{"formula": "BaLa5In3", "sg": "P-62m", "xc": "r2SCAN meta-GGA", "volume [Å³/atom]": 34.2}
{"formula": "C14H11N2O11Tb", "sg": "P-1", "xc": "r2SCAN+rVV10", "volume [Å³/atom]": 9.7}
{"formula": "MgHf3N4", "sg": "Pm-3m", "xc": "BLYP", "volume [Å³/atom]": 11.7}
{"formula": "Mo2Al", "sg": "P-3m1", "xc": "r2SCAN meta-GGA", "volume [Å³/atom]": 15.3}
{"formula": "CdCr2Te4", "sg": "Fd-3m", "xc": "MACE-MPA-0 (machine-learned potential)", "volume [Å³/atom]": 28.9}
{"formula": "Hf5Bi4", "sg": "I4/m", "xc": "DFT (PBEsol)", "volume [Å³/atom]": 25.1}
{"formula": "Mn15FeO32(NO2)", "sg": "P1", "xc": "r2SCAN+U", "volume [Å³/atom]": 10.8}
{"formula": "Pt9Si", "sg": "P-62m", "xc": "r2SCAN meta-GGA", "volume [Å³/atom]": 16.0}
{"formula": "Mg5S3Te2", "sg": "Imm2", "xc": "PET-MAD-S 1.6 (machine-learned potential)", "volume [Å³/atom]": 26.6}
{"formula": "C11H10O2", "sg": "P-1", "experimental value": "volume = 9.74 Å³/atom (150 K, diffraction)", "xc": "r2SCAN+rVV10", "volume [Å³/atom]": 8.8}
{"formula": "SrAuGa", "sg": "Imm2", "xc": "r2SCAN meta-GGA", "volume [Å³/atom]": 23.9}
{"formula": "scheelite-type SrMoO4", "sg": "I4_1/a", "experimental value": "volume = 14.55 Å³/atom (diffraction)", "xc": "PBE0", "volume [Å³/atom]": 14.7}
{"formula": "RhPSe", "sg": "P2_13", "xc": "r2SCAN meta-GGA", "volume [Å³/atom]": 16.5}
{"formula": "TaMoVCrC2", "sg": "Pm", "case": "2/2 SL", "xc": "HSE06 hybrid DFT", "volume [Å³/atom]": 11.5}
{"formula": "(H3O)Fe2O(AsF6)4F", "sg": "Pmc2_1", "xc": "r2SCAN+U+rVV10", "volume [Å³/atom]": 11.9}
{"formula": "Th2C", "sg": "Fd-3m", "case": "spin-unpolarized", "xc": "r2SCAN meta-GGA", "volume [Å³/atom]": 25.2}
{"formula": "Mn(SO4)2", "sg": "C2/m", "xc": "r2SCAN+U+rVV10", "volume [Å³/atom]": 12.3}
{"formula": "Hf2ZrTiS4Se4", "sg": "P1", "xc": "HSE06+D3(BJ)", "volume [Å³/atom]": 21.5}
{"formula": "ScNiB3", "sg": "Cmcm", "xc": "r2SCAN meta-GGA", "volume [Å³/atom]": 9.1}
{"formula": "K2PdF5", "sg": "Cmcm", "xc": "r2SCAN+rVV10", "volume [Å³/atom]": 17.3}
{"formula": "BaZnTiSe4", "sg": "P4/nbm", "xc": "r2SCAN+SOC", "volume [Å³/atom]": 29.8}
{"formula": "IrSF", "sg": "P3m1", "xc": "r2SCAN+rVV10", "volume [Å³/atom]": 15.2}
{"formula": "Pb3O2(SO4)", "sg": "Cmcm", "experimental value": "Pb3O2(SO4) (P21/m): volume = 16.23 Å³/atom (diffraction)", "xc": "r2SCAN+rVV10", "volume [Å³/atom]": 17.5}
{"formula": "BaRuRhP2", "sg": "I-4m2", "xc": "SevenNet-l3i5 (machine-learned potential)", "volume [Å³/atom]": 20.4}
{"formula": "rock salt TiC", "experimental value": "volume = 10.13 Å³/atom (diffraction)", "xc": "r2SCAN meta-GGA", "volume [Å³/atom]": 10.2}
{"formula": "Cu2Ru2O5", "sg": "C2", "xc": "r2SCAN meta-GGA", "volume [Å³/atom]": 10.6}
{"formula": "Ga2AsSb", "sg": "Cm", "xc": "r2SCAN meta-GGA", "volume [Å³/atom]": 25.7}
{"formula": "LiAg2Cl3", "sg": "Cmcm", "xc": "DFT-LDA", "volume [Å³/atom]": 18.4}
{"formula": "CoFe6Ni7", "sg": "P4/mmm", "case": "at 1.5 GPa", "xc": "DFT (PBEsol)", "volume [Å³/atom]": 10.6}
{"formula": "K8TaMo7O24", "sg": "P4/mmm", "xc": "r2SCAN meta-GGA", "volume [Å³/atom]": 12.1}
{"formula": "In4GaB2P7", "sg": "Imm2", "xc": "DFT (PBEsol)", "volume [Å³/atom]": 19.9}
{"formula": "Na2AgCaF6", "sg": "P1", "xc": "r2SCAN meta-GGA", "volume [Å³/atom]": 14.5}